| compound | symmetry | system | method | remark | result | measured |
|---|---|---|---|---|---|---|
| ideal β-cristobalite silicon(IV) oxide | - | - | DFT-HSE06 | - | calculated smallest direct gap 7.16 eV; calculated energy gap including spin-orbit interaction 7.16 eV | SiO2 (P3221): optical gap 8.5 eV (the onset of absorption, not the exciton's peak, at 80 K, by optical absorption, on a single crystal); SiO2 (P42/mnm): optical gap 8.75 eV (single crystal, 290 K, optical absorption threshold) |
| Li2SeI6 | R-3, rhombohedral | - | r²SCAN+rVV10 shifted to the HSE06 gap | - | calculated optical absorption onset relative to Eg 0.01 eV; energy at which direct absorption first reaches 10 per micrometre 2.44 eV; α_dir(589 nm) 0.00 per μm; ideal solar conversion efficiency of a 0.5 micron thick PV cell without phonon-assisted absorption 16.0 % | - |
| NbNF2 | Pmc21, orthorhombic | - | DFT-r2SCAN | - | cell volume per atom 16 Å3/atom | - |
| CaRh2GaSn | P4/nmm, tetragonal | - | DFT-r2SCAN | - | real permittivity ε′ at 633 nm -4.8; imaginary permittivity ε″ at 633 nm 17 | - |
| CsIrS2 | P63/mmc, hexagonal | - | DFT-r2SCAN | - | cell volume per atom 22 Å3/atom | - |
| La4Fe3In16 | P4/mmm | - | DFT-r2SCAN | - | electron occupation of the 5s subshell per indium atom 1.1; EF-referenced center of mass of the occupied In 5s partial DOS -5.56 eV; electron occupation of the 5p subshell per indium atom 2.0; EF-referenced center of mass of the occupied In 5p partial DOS -2.86 eV | - |
| HgGa2O4 | Fd-3m, cubic | - | DFT-r2SCAN | - | density ρ 8.17 g cm⁻³; energy relative to the most stable decomposition products 48 meV/atom; cohesive energy 4.06 eV atom⁻¹ | - |
| KGe2Te4 | Cm, monoclinic | - | r²SCAN+rVV10 | - | heat of formation -0.3 eV atom⁻¹ | - |
| film of orthorhombic ZrSi(111) on tetragonal BaCu2O2(112) | - | - | r²SCAN+rVV10 | this method failed a lab check: work of separation | interface separation energy 2.13 J/m² | - |
| LaPd6Sn | P4/mmm | - | DFT-r2SCAN | - | partial DOS of La 5d states at EF per eV and La atom 0.21; partial DOS of La 4f states at EF per eV and La atom 0.026; partial DOS of Pd 4d states at EF per eV and Pd atom 0.12; partial DOS of Sn 5s states at EF per eV and Sn atom 0.027; partial DOS of Sn 5p states at EF per eV and Sn atom 0.39 | - |
| WFePd6 | P4/mmm, tetragonal | - | DFT-r2SCAN | - | resistivity–mean free path product along the worst axis 45.6 ×10⁻¹⁶ Ω m² | - |
| B20 manganese silicide | P213, cubic | biaxial ε∥ = +0.75%, (001) plane | DFT-PBEsol | - | lowest q = 0 optical phonon frequency ν_opt (minus sign if imaginary) 210.9 cm-1 | - |